Computed values

Compound, Space group, System, experimental value, Method, Average volume per atom [Å³/atom]
ScSe (scandium monoselenide), #194, -, ScSe (Fm-3m): volume 20.09 Å³/atom (diffraction), r²SCAN+rVV10, 21
Ag2Au3In, C2, -, -, DFT-PBEsol, 17
AcAu2Br8, I422, -, -, r²SCAN+rVV10, 31
Al2BGa2P5, #160, -, -, r²SCAN-L, 19
Sc6Ir7Ga16, Fm-3m, -, -, DFT-r2SCAN, 16
Ag3IrI2F6, C2/m, -, -, DFT-r2SCAN, 20
Zr0.75Nb2.25Zn3N, #227, random-alloy phase, -, DFT-r2SCAN, 14
HfIrSb, #129, -, -, DFT-PBEsol, 22
LaNiSb, #194, +1.2% equibiaxial strain in (10-10), -, PET-OMat-S (machine-learned potential), 24
BMo4Si, #124, -, -, DFT-r2SCAN, 13
Al3GaN3P, #8, -3% equibiaxial strain in (010), -, HISS, 12
O6PbSrTi2, #123, at 2 GPa, -, DFT-r2SCAN, 12
PPt3Sr, #99, -, -, DFT-r2SCAN, 18
P3SbTe4Y8, #166, -, -, r²SCAN+rVV10, 27
CoCuHfZr, #216, -, -, DFT-r2SCAN, 17
C15H11N3O3, #2, -, -, r²SCAN+rVV10, 9
ScPtCuZn, F-43m, -, -, DFT-HSE06, 16
RhTi2, #227, -, -, DFT (LDA), 14
Cs10STe4, #87, -, -, r²SCAN+rVV10, 55
Pd2AgCu2In, P-6m2, at 4 GPa, -, PET-OMat-S (machine-learned potential), 15
CoPt, #194, -, CoPt (P4/mmm): volume 13.34 Å³/atom (diffraction), DFT-r2SCAN, 13
AcAl2CdMg, #119, -, -, DFT-r2SCAN, 25
SnSiS2Se2, C2, -, -, DFT-PBEsol, 26
Cs2Pd2Te4Th, #12, -, -, r²SCAN+rVV10, 34
Y4RhCu3, Pmm2, -, -, DFT-r2SCAN, 21
Cu2MgS4Sn, #111, -, -, MS-PBEl, 21
Ga2TeS, P4/mmm, at 3 GPa, -, DFT (LDA), 20
As4Ca4CsKRb2, #107, -, -, r²SCAN+rVV10, 35
Nb3Pt2Ti3, #25, -, -, DFT-PBEsol, 16
AuS2V, #166, at 15 GPa, AuS2V (P63/mmc) at ambient pressure: volume 16.49 Å³/atom (diffraction), DFT-PBEsol, 14
V3(PO4)2, P4332, -, -, r²SCAN+U, 10
C4CoCuN4S4, #10, -, -, r²SCAN+rVV10, 16